Pt4La4Sr (space group I4/m) by r²SCAN => mean Bader basin volume (Sr) 25.0 Å³, mean Bader basin volume (La) 26.0 Å³, mean Bader basin volume (Pt) 37.0 Å³
Al13Os4 (010) surface (space group C2/m), outermost layer Al13Os4, subsurface Al13Os4 by r²SCAN => surface energy 1.75 J/m2
YCu2 contact on c-BN(001) by r²SCAN with HSE06 band edges (remark: this method failed its lab check) => electron barrier 3.80 eV, hole barrier 1.98 eV
alpha-MoO3, H interstitial by r²SCAN+rVV10 with HSE06 band edges (remark: further charges may be stable) => zero phonon line (hole capture at charge 0) 2.14 eV, relaxation energy (hole capture at charge 0) 0.45 eV, mean phonon energy (hole capture at charge 0) 81 meV, lower bound on the Huang Rhys factor (hole capture at charge 0) 5.5, classical barrier to nonradiative capture (hole capture at charge 0) 1.61 eV, emission peak if radiative (hole capture at charge 0) 1.69 eV
Yb5Rh4Ge10 (space group P4/mbm) by r²SCAN => states at Fermi level with spin-orbit coupling 1.70 per eV per atom
GaZnScHf (space group I-4m2), using the HfTiZnGa cell parameters by GGA-PBEsol => lowest optical phonon at the zone centre (negative if imaginary) 156.4 cm⁻¹
CrNaP2Se6 (space group C2) by r²SCAN+rVV10 => mean electron mass 1.80 m_e
NiDy2As2 (space group P6_3/mmc) by r²SCAN => field gradient Vzz (Ni) 3.63 ×10²¹ V/m², field gradient's asymmetry (Ni) 0.00, quadrupole coupling size (Ni) 14.2 MHz, highest NQR line (Ni) 7.11 MHz
monoclinic VTe2 (space group C2/m), sheet, 1 layer by DFT-LDA => work function 4.92 eV; vs experiment: VTe2 (P-3m1): work function = 4.7 eV (film, 1 layer, (001) face, 300 K, synchrotron photoemission)
ZnAg2SiSe4 (space group Pc) by GGA-PBEsol => bulk modulus 60 GPa
CsB3O5 (space group P2_12_12_1) by r²SCAN (remark: signs depend on the cell's orientation) => piezoelectric stress coefficient (e14) 0.02 C/m², piezoelectric stress coefficient (e25) -0.09 C/m², piezoelectric stress coefficient (e36) -0.13 C/m²
LiYZnP2 (space group P3m1) by r²SCAN => energy above hull 31 meV/atom, cohesive energy 3.90 eV/atom, density 4.01 g/cm³